Within r²SCAN+rVV10, RhAt3 in C2/m is found to have an effective mass of electrons at an angle of 20° to the normal of the ab plane of 0.39 mₑ, a m_e* at 20° from a of 1.1 mₑ and an electron effective mass m_e* along the b direction of 1.3 mₑ. Within r²SCAN, FeNi9Cu2 in P4/mmm is found to have a N(E_F) of 0.70 per eV per atom. Within r²SCAN, the (010) surface of Cs2Cu2TiTe4 in C222 (remark: may be polar) is found to have a γ_surf of 0.68 J/m2. β-Al0.5Ga1.5O3/β-Al0.25In0.25Ga1.5O3 on β-AlIn0.25Ga0.75O3(001) was studied in a dielectric-dependent hybrid + SOC (remark: this method failed a lab check: barrier for holes), where its hole barrier from β-Al0.5Ga1.5O3 into β-Al0.25In0.25Ga1.5O3 equals -0.027 eV. Within r²SCAN+U, CeNbO4 in C2/c is found to have a μ_0M_s of 0.14 T. InGa2AlP2As2 in Cm was studied in HSE06, where its computed E_gap equals 1.70 eV. Experiment gives NaYS2 (R-3m) a band gap of 4.01 eV (doped, band edge in photoluminescence excitation). Within DD-r²SCANH with spin-orbit coupling, NaYS2 in R-3m is found to have a computed E_gap of 3.94 eV. I4/mmm Ba2ZrO4(001) on F-43m CdTe(100) was studied in r²SCAN+rVV10, where its ideal work of separation equals 0.62 J/m2, its shortest distance across the interface equals 2.18 Å and its interface dipole potential step ΔV equals -2.35 eV. C30H18N4O6 in P1 was studied in r²SCAN+rVV10, where its mean Bader basin volume V_Bader of C equals 10.3 Å3, its mean Bader basin volume V_Bader of H equals 6.3 Å3, its mean Bader basin volume V_Bader of O equals 15.8 Å3 and its mean Bader basin volume V_Bader of N equals 11.2 Å3. Within r²SCAN+U ΔSCF, scaled to measurement, Rb2GdThO3N in Pm is found to have an estimated E_abs (Ce³⁺, lowest 4f→5d) of 2.14 eV. Hole-type charge carriers in KBe2(BO3)F2 in R32 was studied in r²SCAN + SOC, where its absolute Seebeck coefficient S(T = 900 K) at doping level N = 1e+18 cm⁻³ equals 840 μV/K, its absolute Seebeck coefficient S(T = 900 K) at doping level N = 1e+19 cm⁻³ equals 642 μV/K, its absolute Seebeck coefficient S(T = 900 K) at doping level N = 1e+20 cm⁻³ equals 444 μV/K and its absolute Seebeck coefficient S(T = 900 K) at doping level N = 1e+21 cm⁻³ equals 248 μV/K. Within r²SCAN, Sr3Mg2Ag4 in C2/m is found to have a V_zz(Mg) of 1.92 ×10²¹ V/m², a Mg-site field-gradient asymmetry parameter of 0.05, a Mg quadrupolar coupling magnitude of 9.24 MHz and a highest-frequency Mg NQR line of 2.77 MHz. H in an interstitial position (H_i) in Sc2S3 in P-1 was studied in HSE06, where its trap level E_t − E_v (+1/−1) equals 1.94 eV and its trap depth E_c − E_t (+1/−1) equals 0.29 eV. ScHfTi2N4 in P2/m was studied in r²SCAN, where its formation enthalpy equals -1.99 eV per atom. Within r²SCAN, Ag3ClF3 in P-1 is found to have an energy above the ground-state hull of 16 meV atom⁻¹, a crystal binding energy relative to isolated atoms of 2.86 eV per atom and a mass density of 5.80 g/cm³. Within r²SCAN, ZnRhF6(10-11) in R-3 (top layer a half layer of Zn, then F) is found to have a shift of the outer Zn atoms toward the vacuum, relative to the slab midplane of -1.31 Å. Within r²SCAN + SOC, Sc4Co2RuSn in R-3m is found to have a magnetocrystalline anisotropy K of 0.14 MJ/m³ and a MCA energy of 0.061 meV per magnetic atom. Nb3WB4 in Cm was studied in r²SCAN+SOC, where its density of states within about 0.2 eV of the Fermi energy equals 0.273 states/eV per atom. Within r²SCAN+U, MgPuO4 in P21/c is found to have an energy above the ground-state hull of 85 meV atom⁻¹ and a mass density of 7.15 g/cm³. Within r²SCAN+U, CuMg30NiO32 in P4/mmm is found to have an electron DOS effective mass of 12 mₑ, an effective conduction band density of states (300 K) of 1.1e+21 cm^-3, an energy of the next same-spin conduction band above the lowest conduction band of 2.68 eV, a spin splitting between the conduction band edges of 3.21 eV, an effective mass of holes of 2.1 mₑ and a DOS effective mass m*_DOS (holes) of 4.6 mₑ. Pt in an interstitial position (Pt_i) in w-AlN (in the growth that favours it most) was studied in r²SCAN with HSE06 band edges (remark: further charges may be stable), where its defect formation energy at the valence band maximum (q = -2) equals 18.52 eV, its defect formation energy at the valence band maximum (q = -3) equals 24.72 eV and its defect formation energy at the valence band maximum (q = -4) equals 30.50 eV. LiZn2AlSe4 in I-4 (on the lattice of LiCd2AlSe4) was studied in PET-MAD-S 1.6 (machine-learned potential), where its bulk modulus equals 30 GPa. Na2CuP2O7 in C2/c (at 300 K) was studied in r²SCAN, where its intragrain lattice thermal conductivity along a for a grain size of 100 nm equals 1.4 W/m-K, its intragrain lattice thermal conductivity along b for a grain size of 100 nm equals 1.2 W/m-K and its c-axis lattice thermal conductivity of a single 100 nm grain equals 1.6 W/m-K. C12H8AgN5O3 in C2 was studied in HSE06+D3(BJ), where its electron effective mass equals 2.90 mₑ.